Computed values

Q: What does r²SCAN give for Ba2Mg3AlGe4 in P-4m2?
A: The plasma energy ħω_p is 4.46 eV, the rms electron group velocity at E_F is 10.2 ×10⁵ m/s, the interconnect figure of merit ρλ is 28.6 ×10⁻¹⁶ Ω m², the lowest Drude plasma frequency is 0.83 eV, the ω_p,max is 5.43 eV and the ρ × λ (best axis) is 19.7 ×10⁻¹⁶ Ω m².

Q: What does HSE give for Ge₉C in R3m, rhombohedral?
A: The formation enthalpy is 0.30 eV/atom.

Task: estimate the r2SCAN+rVV10 with HSE06 band edges result for monolayer PtTeSe stacked on monolayer PtSe₂ (remark: this method failed a lab check: barrier for holes).
Answer: band offset VBM(PtSe₂) − VBM(PtTeSe) -0.276 eV

Q: What does r²SCAN give for La₄PdSi₃ in Pmm2, orthorhombic (remark: metallic, and in good metals electrons carry most of the heat)?
A: The ratio of bulk to shear moduli (K/G) is 2.51, the longitudinal speed of sound is 4.07 km s⁻¹, the shear-wave speed c_s is 2.08 km s⁻¹, the average acoustic velocity is 2.33 km s⁻¹, the Debye temperature is 233 K and the κ_L,min is 0.52 W/mK.

Q: What does r²SCAN give for RuIr₅ in P4/mmm, tetragonal?
A: The DOS at E_F with SOC is 0.88 per eV per atom and the cohesive energy E_c including the spin-orbit interaction is 6.37 eV/atom.

Q: What does HSE give for Mg₃Te₂S in Cc, monoclinic (at 1 GPa)?
A: The calculated smallest direct gap is 3.264 eV.

Q: What does r2SCAN+rVV10 give for KNa₂Ag₃Cl₆ in C2/m, monoclinic?
A: The V/N is 22.5 A^3/atom.

Q: What does r2SCAN+rVV10 give for C10H9BrN4OS in P-1?
A: The effective mass of conduction electrons along a direction inclined 26° to the reciprocal lattice vector a* is 4.3 m_0 and the m_e* (7° from [111̄]) is 14 m_0.

Task: estimate the r2SCAN + SOC result for electron carriers in CaSn₂O₃ in Pnma, orthorhombic.
Answer: Seebeck coefficient at 300 K and a carrier concentration of 1e+18 cm⁻³ -433 uV/K, Seebeck coefficient at 300 K and a carrier concentration of 1e+19 cm⁻³ -239 uV/K and Seebeck coefficient at 300 K and a carrier concentration of 1e+20 cm⁻³ -80 uV/K

Task: estimate the r2SCAN+D3 result for CaTa2O6 in Pnma.
Answer: calculated bandgap 4.13 eV
Experimentally, CaTa2O6 (phase not stated) has a band gap of 4.0 eV.

Task: estimate the r2SCAN+rVV10 result for SnSi₂C₃ in P3m1, trigonal.
Answer: V/N 12.8 A^3/atom

Q: What does r²SCAN give for cobalt antimony sulfide (CoSbS) in Pca2₁, orthorhombic?
A: The formation enthalpy is -0.34 eV/atom.

Q: What does GGA-PBEsol give for CoAl₆Sn₂ in P6̄2m, hexagonal?
A: The V/N is 18.0 A^3/atom.

Task: estimate the r2SCAN+rVV10 result for K4LaNp3S8 in R-3m.
Answer: m*_DOS (electrons) 0.56 m_0, effective density of states in the conduction band at 300 K 1.1e+19 cm⁻³, energy distance to the next-lowest conduction band with the same spin orientation 0.00 eV, energy offset to the CBM of the other spin channel 0.41 eV, hole effective mass 1.6 m_0 and hole density-of-states effective mass 2.1 m_0

Q: What does r²SCAN give for MnRh₂Te₂Se₂ in C2/m, monoclinic?
A: The manganese phonon band centre is 131 cm-1, the rhodium phonon band centre is 165 cm-1, the tellurium phonon band centre is 131 cm-1 and the selenium phonon band centre is 145 cm-1.

Task: estimate the r²SCAN result for the (130) surface of Nb4SiC2 in Cmcm.
Answer: specific surface energy 1.94 J m⁻²

Q: What does r²SCAN give for LaFePdSi₂ in I4̄m2, tetragonal?
A: The mean La Bader volume is 20.6 Å^3, the mean Fe Bader volume is 13.8 Å^3, the mean Pd Bader volume is 19.5 Å^3 and the mean Si Bader volume is 17.6 Å^3.

Task: estimate the r²SCAN result for strontium peroxide (SrO₂) in C2/c, monoclinic.
Answer: Sr rms displacement from equilibrium along a, ⟨u_a²⟩^(1/2), at 298 K 0.085 angstrom, root mean square displacement (RMSD) of Sr along the crystallographic b axis at 298 K 0.088 angstrom, rms thermal displacement of Sr atoms parallel to c at 298 K 0.085 angstrom, O rms displacement from equilibrium along a, ⟨u_a²⟩^(1/2), at 298 K 0.105 angstrom, root mean square displacement (RMSD) of O along the crystallographic b axis at 298 K 0.108 angstrom and rms thermal displacement of O atoms parallel to c at 298 K 0.092 angstrom

Q: What does r²SCAN give for Rb₃MoO₃F₃ in R3, rhombohedral?
A: The formation enthalpy is -2.66 eV/atom.

Q: What does r²SCAN give for V₂Co₂GaSb in I4̄2d, tetragonal?
A: The specific heat at constant volume at 298 K is 0.329 J/(g K).

Q: What does r²SCAN give for MnCoSb in Fm3̄m, cubic?
A: The saturation magnetization is 0.86 T and the DOS spin polarization at E_F is 38 %.
When it is measured, the saturation moment per atom is 1.333 μB (magnetization).

Task: estimate the HSE result for PaNpPu2S4 in P2/m.
Answer: calculated bandgap 0.00 eV

Q: What does r²SCAN give for Co₆PtAl in R3̄m, rhombohedral?
A: The G-modulus is 81 GPa and the E-modulus is 212 GPa.

Q: What does r2SCAN+U give for Bi2FeGaO6 in P1?
A: The G-modulus is 46.0 GPa, the E-modulus is 116 GPa, the Poisson's coefficient ν is 0.26, the D_calc is 7.95 g/cc, the bulk modulus is 74.8 GPa and the universal elastic anisotropy index is 1.4.